First-principles data

Q: What does DFT-PBEsol give for tetragonal Gd1 O4 Pd2 (I4_1/a)?
A: The lattice constant a is 5.748 Å and the lattice constant c is 10.04 Å.

Task: estimate the PBE+D3 result for monoclinic Ce1 P2 S7 Tl2 (P2_1/c) (remark: D3 may have made this false).
Answer: lattice constant a 9.342 Å, lattice constant b 6.707 Å, lattice constant c 20.319 Å and cell angle β 108.45 degrees

Task: estimate the DFT-r2SCAN result for Ni2AgIn (P-6m2).
Answer: lattice constant a 5.055 Å and lattice constant c 8.858 Å

Q: What does DFT-r2SCAN give for LiBa4Ga5Se12 (P-421c)?
A: The lattice constant a is 13.720 Å and the lattice constant c is 6.560 Å.
Experimentally, LiBa4Ga5Se12 (P-421c) has a = 13.591, c = 6.515 Å (93 K, diffraction).

Q: What does DFT-r2SCAN give for FeSi (P21/c)?
A: The lattice constant a is 4.331 Å, the lattice constant b is 4.401 Å, the lattice constant c is 5.150 Å, the density is 6.442 g/cm³, the mean distance to the nearest neighbour is 2.298 Å and the β of the conventional cell is 118.2 °.
Experimentally, FeSi (cubic, P213) has a density of 6.1 g/cm³ (298 K).

Q: What does DFT-r2SCAN give for tetragonal Al4 Ni1 (I4/m)?
A: The lattice constant a is 6.099 Å, the lattice constant c is 3.832 Å, the density is 3.882 g/cm³, the mean distance to the nearest neighbour is 2.669 Å, the shortest distance from Al to its first shell of neighbours is 2.659 Å and the longest distance from Al to its first shell of neighbours is 2.806 Å.

Task: estimate the rVV10 result for trigonal S4 Se2 V2 Zr1 (P-3m1) (biaxially strained by -1.5% in the (0001) plane).
Answer: lattice constant a 3.455 Å, lattice constant c 17.75 Å, density 4.338 g/cm³, mean distance to the nearest neighbour 2.476 Å, shortest distance from V to its first shell of neighbours 2.385 Å and longest distance from V to its first shell of neighbours 2.563 Å

Q: What does DFT-r2SCAN give for orthorhombic Cu1 Hf1 S4 Sc1 (Imma)?
A: The lattice constant a is 7.341 Å, the lattice constant b is 7.343 Å, the lattice constant c is 10.40 Å, the density is 4.919 g/cm³ and the mean distance to the nearest neighbour is 2.377 Å.

Q: What does DFT-r2SCAN give for NaFeO2 (Pna21)?
A: The lattice constant a is 5.666 Å, the lattice constant b is 7.049 Å and the lattice constant c is 5.367 Å.
Experiment gives it a = 5.672, b = 7.136, c = 5.377 Å (diffraction, on the paper's own axes).

Task: estimate the rev-vdW-DF2 result for orthorhombic Ba1 In2 La2 Se7 (Pbam).
Answer: lattice constant a 12.130 Å, lattice constant b 12.936 Å and lattice constant c 4.209 Å

Q: What does DFT-HSE06 give for a substitutional S impurity at the O site (site 3 of 4) in monoclinic Ba2 O3 Zn1 (C2/c) (1/12 substitution)?
A: The lattice constant a is 6.002 Å, the lattice constant b is 11.58 Å, the lattice constant c is 12.71 Å, the mean distance from the doped site to its nearest neighbour is 2.298 Å and the change in volume per atom is 5.202 %.

Q: What does DFT-r2SCAN give for a substitutional Cs impurity at the K site (9-fold site) in Ruddlesden-Popper K3Ni2F7 (1/6 substitution) (remark: not the ground state)?
A: The lattice constant a is 4.039 Å, the lattice constant c is 21.58 Å, the mean distance from the doped site to its 9 nearest neighbours is 2.901 Å and the change in volume per atom is 4.320 %.